Compound & Space group & System & Theory & Volume [Å³/atom] & measured \\
\hline
Ca₄HoAl₁₅ & R-3m & - & r2SCAN & 19.4 & - \\
Nb₆Ru₅Ir & Cm & - & r2SCAN & 15.8 & - \\
Gd₂Co₁₇ & R-3m & - & r2SCAN & 12.6 & volume = 13.01 Å³/atom (diffraction) \\
NiPt12Cu6 & R-3 & - & r2SCAN & 14.0 & - \\
Cs₂KMoBrF₅ & I4mm & - & CHGNet 0.3.0+D3(BJ) (machine-learned potential) & 23.4 & - \\
MoPd₇ & I4/mmm & -1.5% biaxial strain in the (100) plane & GFN1-xTB (tight binding) & 15.9 & - \\
Pb4Sn2S3Se3 & C2/m & - & PBEsol & 26.3 & - \\
Nb₂NiPt₉ & P4/mmm & - & r2SCAN & 15.3 & - \\
TiMo2S6 & Cm & -2% biaxial strain in the (100) plane & r2SCAN+D3(BJ) & 17.7 & - \\
Ti3Mn5In & Imm2 & - & MACE-MPA-0 (machine-learned potential) & 13.7 & - \\
ScZrZn₃ & Cmcm & - & PET-OMat-S (machine-learned potential) & 18.2 & - \\
Ta₂NiSi₂ & Immm & - & optPBE-vdW & 14.4 & - \\